DFT results

Formula, Space group, Case, Functional, Remark, Result
a-Si₀.₄₈C₀.₁₂N₀.₄ (density 2.466 g/cm³), -, -, r2SCAN meta-GGA, a learned potential made the glass, static dielectric constant ε_0 9.368
stannite CdCu₂SnTe₄, -, "point defect Mn_Cd, 1 of 4 replaced", PBEsol+DMFT, -, largest paramagnetic-state d-shell local moment at long times 4.800 Bohr magnetons; maximum equal-time d-shell moment 4.822 Bohr magnetons
monoclinic BiCuMg₂O₁₆W₄, P2/c, "(010) surface, slab: large", the study of adsorption in HSE06 (starting from r2SCAN's structures), -, adsorption energy E_ads of CO calculated with the HSE06 hybrid functional -0.44 eV
cubic Mg₇Y, Fm3̄m, -, r2SCAN meta-GGA, -, local magnetic moment on Y 0.54 Bohr magnetons
tetragonal Co₄Fe₃Pt, P4/mmm, -, r2SCAN+SOC, -, magnetic polarization J (spin only) 2.02 T
triclinic Ag₂AsO₆V, P1̄, point defect Si_V, r2SCAN with HSE06 band edges, -, ZPL (e⁻ capture at q = 0) 1.59 eV; Franck–Condon relaxation energy on electron trapping by the 0 charge state 0.54 eV; average vibrational quantum for electron capture by a centre of charge 0 62 meV; classical electron capture barrier for charge state 0 0.52 eV; PL band maximum ħω_max for radiative capture of a CBM electron in charge state 0 1.05 eV; PL band width W(300 K) for electron capture by the 0 state 0.47 eV
tetragonal AlCu₄ScTiZn, P4/mmm, -, r2SCAN meta-GGA, -, 450 nm reflectance 38 %; 550 nm reflectance 41 %; 633 nm reflectance 47 %; 650 nm reflectance 49 %
monoclinic Cu₂SeTe₂Zr, C2/m, "(401̄) surface, terminated by Te over Cu and Te, from the bulk band edges", HSE06 hybrid DFT, -, valence band maximum below the vacuum level 4.89 eV
tetragonal CaF₈ZnZr, I4̄, -, "a hybrid's calculation of manganese's light (HSE06 ΔSCF on r2SCAN+U's structure, scaled to measurement)", -, luminescence energy of divalent manganese 2.32 eV
tetragonal AsPt₃Y, I4mm, -, r2SCAN meta-GGA, -, absorptive part of the interband relative permittivity at 3 eV 13; absorptive part of the interband relative permittivity at 5 eV 7.5
monoclinic CMg₂N₂O, C2/c, -, r2SCAN+rVV10, -, formation energy from the elements -1.21 eV per atom
Sc2S, P-3m1, +3.6% uniaxial strain along [1-100], TM, -, mean density of states in a window of roughly ±0.2 eV centred on E_F 1.015 states/eV per atom; mean Fermi speed 2.267 10⁵ m/s
gallium monoarsenide (GaAs), -, N_As–Vac_As complex, r2SCAN meta-GGA, N_As–v_As can rearrange into a lower defect, metastable (3+/2+) defect level above the top of the valence band 0.01 eV; metastable (+/0) defect level above the top of the valence band 0.56 eV; metastable acceptor ionization energy (0/-) 0.50 eV
orthorhombic K₂N₂Si, Ibam, -, r2SCAN meta-GGA, -, electron effective mass along a 0.37 m0; electron effective mass along c 0.42 m0; m_e*[010] 0.47 m0
SrIrTeO6, P312, "(0001) surface, ending in half a plane of Sr over 3 O", r2SCAN meta-GGA, -, on-site magnetic moment μ of the outermost Ir atoms 0.43 Bohr magnetons
tetragonal GeSb₂Ti₄, I4/mcm, -, r2SCAN meta-GGA, -, DOS at E_F with SOC 0.77 per eV per atom